Simulation summary

When Th₂PI₂ (P3̄m1) is calculated with r²SCAN+rVV10, the volume per atom is 33.0 A^3/atom.
When ZrSeS (P3m1) (temperature: 300) is calculated with Boltzmann equation in PET-MAD, on a structure that the potential relaxed and DFT didn't, the mean lattice thermal conductivity κL at 300 K (BTE, machine learning potential) is 7.25 W/(m K), the lattice thermal conductivity (LTC) along the highest-LTC direction, MLFF-based BTE, 300 K is 10.44 W/(m K), the lowest directional lattice thermal conductivity at 300 K from the Boltzmann transport equation with a machine-learning interatomic potential is 0.89 W/(m K), the max/min LTC anisotropy at 300 K (MLIP-BTE) is 11.70, the κL,avg (300 K, isotopically pure, BTE, MLIP) is 7.37 W/(m K) and the average phonon linewidth as a percentage of frequency at 300 K from a BTE calculation with a machine learning potential (MLP) is 3.32 %.
We ran rMGGAC on CrO₂ (chromium(IV) oxide) (Pnma) and found that its density of states within about 0.4 eV of the Fermi energy is 0.333 states/eV per atom, its spin polarisation near the Fermi level is 99.99 % and its highest spin magnetic moment among all atomic sites is 2.282 Bohr magnetons.
When inverse perovskite Sr₃GeO (Pnma) is calculated with r2SCAN, the calculated Eg (direct) is 0.61 eV.
We ran PBEsol on a neutral Zn vacancy (next to 8 Ag and 4 Zn) in Ag4Zn3 (I4/mmm) (35-atom cell) and found that its density of states within about 0.4 eV of the Fermi energy is 0.272 states/eV per atom.
When KGa₃ (I4̄m2) (at 600 K) is calculated with r2SCAN, the median mean free path of heat carriers is 11 nm, the median phonon group velocity (heat-carrying modes) is 2.3 km s⁻¹ and the median lifetime of the phonons responsible for heat conduction is 4.4 ps.
When electrons in Ba₂TbNbO₆ (I4/m) is calculated with HSE06, the (PF/τ)_max (300 K) is 31 ×10¹⁰ W/(m K² s), the (PF/τ)_max (600 K) is 69 ×10¹⁰ W/(m K² s) and the (PF/τ)_max (900 K) is 100 ×10¹⁰ W/(m K² s).
We ran r2SCAN on Sr₃SeO₆ (P2₁/c) and found that its mean on-site interatomic force constant (IFC) for Sr is 128 N/m, its mean on-site interatomic force constant (IFC) for Se is 637 N/m and its mean on-site interatomic force constant (IFC) for O is 196 N/m.
We ran r²SCAN+rVV10 on Pt (111) on a Si-terminated X1 oxyorthosilicate-type La₂SiO₅ (010) substrate (remark: this method failed a lab check: a work of adhesion's change between two substrates) and found that its reversible work per unit area to separate the interface into two free surfaces is 1.03 J/m², its effective work of adhesion min(W_sep, 2γ_metal) is 1.03 J/m² and its equilibrium contact angle is 121 degrees.
We ran PET-OMat-S (machine-learned potential) on ordered CoGa₀.₂₅Al₀.₇₅ (Pmmm) and found that its compression modulus is 175 GPa.
We ran r2SCAN on CsY₃ThNi₃C₉ (Pmn2₁) and found that its volume per atom is 15.2 A^3/atom.
Experimentally, AgInS2 (Pna21) has a volume of 24.22 Å³/atom (diffraction). We ran r2SCAN on AgInS2 (Pna21) and found that its volume per atom is 24.6 A^3/atom.
We ran r2SCAN on Rb₂K₃OsO₆ (C2/m) and found that its electron DOS effective mass is 7.9 m₀, its effective DOS Nc (T = 300 K) is 5.6e+20 per cm³, its ΔE to next CB (same spin) is 0.01 eV, its mh is 16 m₀, its hole DOS effective mass is 15 m₀ and its Nv at 300 K is 1.5e+21 per cm³.
We ran r²SCAN+rVV10 on Sr₂CaAsN (P4/mmm) and found that its electron effective mass in the ab plane is 0.17 m₀ and its electron effective mass along the c axis is 0.50 m₀.
When the (001) surface of RbCdBr₃ (rubidium cadmium tribromide) (Pnma) (terminated by Br over Rb) is calculated with r²SCAN+rVV10, the surface energy σ is 0.30 J/m².
When Pb₂HgSn₃Se₆ (C2/m) (-3% uniaxial strain along [010]) is calculated with ωB97X, the calculated lowest direct bandgap is 4.934 eV.